Simulation summary

| Formula | Space group | Case | Theory | Remark | Magnetic moment [μB/atom] | observed |
|---|---|---|---|---|---|---|
| Al3RhTi2 | P63/mmc, hexagonal | - | DFT-r2SCAN | - | 0.42 | - |
| Mn2ZnS4 | Fd-3m, cubic | - | DFT-r2SCAN | - | 1.14 | - |
| Ni5BeB2 | I4/mcm | - | DFT-r2SCAN | - | 0.00 | - |
| Eu2MnSi2O7 | P-421m | - | r2SCAN+U | - | 0.75 | saturation moment per atom = 0.75 μB (powder, M(H) up to 9 T at 1.8 K) |
| BaScO3 | Pm-3m | - | DFT-r2SCAN | - | 0.20 | - |
| NdCsO2 | R-3m, rhombohedral | at 8 GPa | DFT-PBEsol | - | 0.75 | - |
| UAg2Cs2Te4 | C2/m, monoclinic | - | r2SCAN+rVV10 | - | 0.22 | - |
| copper monoxide (CuO) | Cccm, orthorhombic | - | HSEsol | - | 0.00 | - |
| NpPdTlTe3 | P21/m, monoclinic | - | r2SCAN+rVV10 | - | 0.00 | - |
| GaSbI | Pnna, orthorhombic | - | HSE06+D3 | - | 0.00 | - |
| RhCaSbO6 | P-31c, trigonal | - | DFT-r2SCAN | - | 0.22 | - |
| GaCu3S4 | Amm2, orthorhombic | - | DFT-r2SCAN | - | 0.00 | - |
| UDyN2 | R-3m, rhombohedral | - | DFT-r2SCAN | 4f moments left out | 0.00 | - |
| copper(II) niobate (CuNb2O6) | P-1, triclinic | - | DFT-r2SCAN | not the ground state | 0.11 | - |
| manganese tungsten oxide (MnWO4) | P21/c, monoclinic | - | r2SCAN+U | - | 0.00 | - |
| Sc4CsGeS4 | R-3m, rhombohedral | - | DFT-r2SCAN | - | 0.00 | - |
| TiAlNaO4 | Pmc21, orthorhombic | - | r2SCANh | - | 0.00 | - |
| Ni2Fe3Mn3Zr4 | P63/mmc, hexagonal | - | DFT-r2SCAN | the magnetic order is undecided | 0.71 | - |
| Mo3LiO8 | C2/m, monoclinic | - | DFT-r2SCAN | - | 0.00 | - |
| Gd2NbO5 | P4/n | - | DFT-r2SCAN | the magnetic order is undecided | 0.00 | - |
| Sn2Cd | R-3m, rhombohedral | - | r2SCAN+rVV10 | - | 0.00 | - |
| RuTi6Si2 | P-62m, hexagonal | - | DFT-r2SCAN | - | 0.00 | - |
| Cr2Zn5N7 | Cc, monoclinic | - | DFT-r2SCAN | - | 0.07 | - |
| full-Heusler SnTiCo2 | - | - | r2SCAN+rVV10 | - | 0.50 | saturation moment per atom = 0.4925 μB (L2_1 Heusler, 5 K, SQUID magnetometry) |